Sn2SeS (space group P21/m) by r2SCAN+rVV10 => avg. on-site spring constant k of Sn 78 N/m, avg. on-site spring constant k of Se 84 N/m, avg. on-site spring constant k of S 82 N/m
hexagonal LaTiGe3 (space group P6_3/mmc) by r2SCAN + spin-orbit coupling (remark: The undoped crystal's own electrons and holes change the coefficient by 10 μV/K or more up to 10²¹ per cm³ at 300 K, up to 10²¹ at 600 K and up to 10²¹ at 900 K, and the second set's often at heavier doping and lower temperature too. Those values, of which some even have their sign reversed, hang on the overlap, and on giving electrons and holes the same relaxation time. HSE06 gives these bands no gap) => intrinsic σ/τ along the a axis at 300 K 140 ×10¹⁸ per Ω m s, intrinsic σ/τ along the a axis at 600 K 150 ×10¹⁸ per Ω m s, intrinsic σ/τ along the a axis at 900 K 150 ×10¹⁸ per Ω m s, ratio of c-axis electrical conductivity to relaxation time at 300 K without doping 150 ×10¹⁸ per Ω m s, ratio of c-axis electrical conductivity to relaxation time at 600 K without doping 160 ×10¹⁸ per Ω m s, ratio of c-axis electrical conductivity to relaxation time at 900 K without doping 160 ×10¹⁸ per Ω m s
tetragonal ScFe2Al4 (space group I4/mmm) by r2SCAN => 400–700 nm absorption cross section per volume of a sphere in water in the small-particle limit 12 μm²/μm³, 700–1350 nm absorption cross section per volume of a sphere in water in the small-particle limit 5.1 μm²/μm³
cubic Cu6CrO8 (space group Pm-3) by r2SCAN+U => magnetic moment per atom 0.00 μB/atom
rhombohedral GST-124 (space group R3m) by r2SCAN+rVV10 => rate of change of the band gap with pressure -112 meV/GPa, calculated dE_g/d ln V 3.37 eV, B 30.2 GPa
tetragonal PdPt3S4 (space group P4_2/m) by r2SCAN => rate of change of the band gap with pressure 10.5 meV/GPa, calculated dE_g/d ln V -1.62 eV, calculated V(∂Eg^dir/∂V) -1.86 eV, B 155 GPa
α-quartz silicon(IV) oxide, bromine diffusing interstitially, charge state +1 by r2SCAN => Em along [0 0 1] 0.47 eV, migration barrier ΔEm in all three dimensions (upper limit) 2.11 eV
ZnTiAs2O6 (space group Pm) by r2SCAN => effective mass of holes in the b direction 2.3 m₀, mh* (7° from c) 3.0 m₀, mh* (7° from a*) 11 m₀
(110) beta1-trinickel silicide surface, terminated by half a layer of NiSi, with 2 Ni beneath by r2SCAN => surface energy γ 2.55 J/m^2
R-3m RbHoS2 (10-14)/Pbcn CaB2O4 (001) junction by r2SCAN+rVV10 => work of interfacial separation 0.54 J/m^2, shortest interfacial contact distance 2.35 angstrom, interface dipole potential -0.11 eV
rhombohedral HfNb2Au6 (space group R-3m) by r2SCAN => 400–700 nm absorption cross section per volume of a sphere in water in the small-particle limit 12 μm²/μm³, 700–1350 nm absorption cross section per volume of a sphere in water in the small-particle limit 2.9 μm²/μm³
pyrite-type MgSe2, point defect O_Se by r2SCAN with HSE06 band edges => N_unpaired (q = 0) 0.00, N_unpaired (q = -1) 1, N_unpaired (q = -2) 0.00
Cd3BeO4 (space group Pmn21) by r2SCAN (remark: without LO-TO splitting) => highest-frequency Γ mode without LO–TO splitting 711 cm^-1
Sc2CoCuSn2 (space group P3m1) by r2SCAN => largest atomic magnetic moment 1.55 μ_B, saturation magnetization 0.00 T, absolute spin polarisation at the Fermi level 0.00 %, energy by which FM order is favored over the best competing order -80 meV per magnetic atom
monoclinic CaCdAs (space group C2/m) by r2SCAN => B0 49 GPa
I4_1md NbAs (001)/I4_1/amd Mo2N (001) junction by r2SCAN+rVV10 => shortest interfacial contact distance 2.24 angstrom
monoclinic Ba3AuO (space group C2/m) by r2SCAN+rVV10 => Vzz(O) 2.68 ×10²¹ V/m², EFG asymmetry parameter η at the O site 0.19, O quadrupolar coupling constant CQ (absolute value) 1.66 MHz, maximum oxygen nuclear quadrupole resonance (NQR) frequency 0.493 MHz
monoclinic CoHfS3 (space group P2_1/m) by r2SCAN+rVV10 => density 5.31 g cm⁻³, energy above the convex hull of competing phases 83 meV atom⁻¹, cohesive energy 5.38 eV atom⁻¹
monoclinic hafnium(IV) oxide (space group P2_1/c), nearest-neighbor Mg_Hf–N_O pair by PBE0 (remark: the host may rearrange around Mg_Hf–N_O(+5); Mg_Hf–N_O(+5) may not be converged; the host may rearrange around Mg_Hf(+1)) => binding energy ((Mg_Hf–N_O)^{•••••} formed from Mg_Hf^{•} + N_O^{••••}, energy released on pairing) 1.92 eV
monoclinic La2Ni2Ru (space group C2/c) by r2SCAN => unscreened Drude plasma frequency ħω_p 2.44 eV, lowest bare plasma energy over all polarisations 2.07 eV, lowest plasmon energy ħω_pl 10.07 eV, solar absorptance at zero transmittance 41 %, daylight transmission at 10 nm thickness 17 %, spectral width of the hyperbolic regime 0.00 eV
rhombohedral GaVMo3S8 (space group R3m) by r2SCAN + spin-orbit coupling => vanadium orbital moment m_orb for S ∥ c -0.017 μ_B, molybdenum orbital moment m_orb for S ∥ c 0.001 μ_B, μ_orb of V (spins ∥ a) 0.003 μ_B, μ_orb of Mo (spins ∥ a) 0.005 μ_B
orthorhombic Ce2Te5 (space group Cmcm) by r2SCAN+rVV10 => out-of-plane distance between a layer's outermost nuclei 18.51 angstrom, bulk interlayer spacing 22.19 angstrom, minimum interatomic separation between neighbouring layers 4.33 angstrom
elpasolite Cs2KCuF6, ε_biax = -1.6% in the (111) plane by HSE06 => a 8.978 angstrom, density 4.432 g cm⁻³, average nearest-neighbour interatomic distance 2.219 angstrom, smallest first-neighbour distance of cesium 3.160 angstrom, maximum first-shell bond length around cesium 3.262 angstrom, strain perpendicular to the (111) plane 1.529 % [experiment: unstrained Cs2KCuF6 (Fm-3m): a = 8.894 Å (diffraction)]
tetragonal SrGe2P2 (space group P4_2mc) by r2SCAN (remark: signs depend on the cell's orientation) => piezoelectric matrix element e15 (stress-charge form) -0.14 C/m2, piezoelectric matrix element e31 (stress-charge form) -0.04 C/m2, piezoelectric matrix element e33 (stress-charge form) 0.06 C/m2
CrSiTe3 (space group R-3) by r2SCAN+rVV10 => magnetic moment per atom 0.60 μB/atom [experiment: saturation moment per atom 0.572 μB (single crystal, 2 K, SQUID magnetometry)]
CuZn(SO4)2 (space group P21/c), at 600 K by r2SCAN => phonon frequency below which 50% of the heat is carried 59 cm^-1, phonon frequency below which 90% of the heat is carried 252 cm^-1
monoclinic Ta2PdS6 (space group C2/m), point defect F_S, 4i site at (0.34, 0, 0.46), under the growth conditions most favorable for the defect by r2SCAN+rVV10 with HSE06 band edges => defect formation energy ΔHD,q (q = +1, EF = EV) 0.42 eV, defect formation energy ΔHD,q (q = 0, EF = EV) 0.71 eV
monoclinic Cu3O2(BO3) (space group P2_1/c) by r2SCAN => B0 84 GPa
rhombohedral CaAgSeI (space group R-3m) by r2SCAN+rVV10 => distance to the convex hull 20 meV atom⁻¹, cohesive energy 3.69 eV atom⁻¹, density 5.07 g cm⁻³, E_form (SOC) -1.295 eV atom⁻¹
cubic rubidium tetrahydridoborate (space group F-43m) by r2SCAN+D4 => C33 37.3 GPa, C44 5.9 GPa, C66 5.9 GPa
monoclinic BaB2S4 (space group P2_1/c), temperature: 300 K by r2SCAN => phonon thermal conductivity along the a axis 1.7 W/m-K, lattice thermal conductivity along the b axis 2.3 W/m-K, lattice part of the thermal conductivity along c 3.1 W/m-K
cubic CuTe3 (space group Im-3m) by r2SCAN+rVV10 => shear modulus 28 GPa, Young modulus 74 GPa